Within HSE06 + spin-orbit coupling, positive charge carriers (holes) in magnesium chromate(VI) (Cmcm, no. 63) is found to have a thermopower at room temperature for a doping level of 1e+18 cm⁻³ of 622 μV K⁻¹, a thermopower at room temperature for a doping level of 1e+19 cm⁻³ of 424 μV K⁻¹, a thermopower at room temperature for a doping level of 1e+20 cm⁻³ of 234 μV K⁻¹ and a thermopower at room temperature for a doping level of 1e+21 cm⁻³ of 97 μV K⁻¹. GdHCl (R-3m, no. 166) was studied in r2SCAN+rVV10, where its d_NN(Gd–H) equals 2.23 Å and its d_NN(Gd–Cl) equals 2.78 Å. Within r²SCAN, La₅CoAl₂ (Pbam, no. 55) (remark: metallic, and in good metals electrons carry most of the heat) is found to have a K/G of 2.85, a P-wave velocity V_P of 3.22 km/s, a transverse acoustic velocity of 1.58 km/s, a mean sound velocity v_m of 1.77 km/s, a T_Debye of 170 K and a minimum phonon thermal conductivity of 0.37 W/mK. Within r2SCAN+rVV10, C₁₂H₁₁N₅O₆S (P-1, no. 2) is found to have an effective electron mass along a direction 14° from [010] of 3.3 m₀ and a CB effective mass m_e* at 16° from the a* direction of 9.7 m₀. ZnTa₂O₅ (P1, no. 1) was studied in r²SCAN, where its magnetization M equals 0.00 Bohr magnetons per atom. Al2BAs3 (P3m1) (+1% uniaxial strain along [0001], other dimensions held) was studied in HSEsol, where its computed direct band gap equals 1.165 eV. Within r²SCAN, C15 ZrV₂ (Fd-3m, no. 227) is found to have a volume per atom of 17.0 Å^3/atom. As measured, ZrV2 (Fd-3m) has a volume of 17.09 Å³/atom (diffraction). Within r2SCAN+U, Co2As2O7 (P-1) is found to have an effective mass of electrons at an angle of 17° to [1−10] of 0.38 m₀, an effective mass of electrons at an angle of 12° to [1−11] of 0.41 m₀ and an effective mass of electrons at an angle of 22° to [110] of 0.45 m₀. TlScS2 (P63/mmc) was studied in r²SCAN, where its Bader partial charge averaged over Tl sites equals 0.62 e, its Bader partial charge averaged over Sc sites equals 1.88 e and its Bader partial charge averaged over S sites equals -1.25 e. Zr₃CoRu₂ (P4/mmm, no. 123) was studied in r²SCAN, where its V_zz(Co) equals 0.53 ×10²¹ V/m², its quadrupole asymmetry parameter for cobalt equals 0.00, its unsigned quadrupole coupling constant (QCC) of Co equals 5.39 MHz, its frequency of the uppermost Co NQR line equals 1.16 MHz, its V_zz(Ru) equals 0.29 ×10²¹ V/m² and its quadrupole asymmetry parameter for ruthenium equals 0.00. the Cs₂K₄Fe₂O₅ (11-1) surface (C2/m, no. 12) (top layer Cs, then K, from the bulk band edges) was studied in HSE, where its conduction band minimum below the vacuum level equals -0.72 eV. LiPbBiCl₆ (P-31c, no. 163) was studied in r2SCAN+rVV10, where its energy above the convex hull equals 25 meV/atom, its atomization energy per atom equals 3.16 eV per atom, its volumetric mass density equals 4.32 g/cc and its formation energy E_f calculated with spin–orbit coupling (SOC) equals -1.397 eV per atom.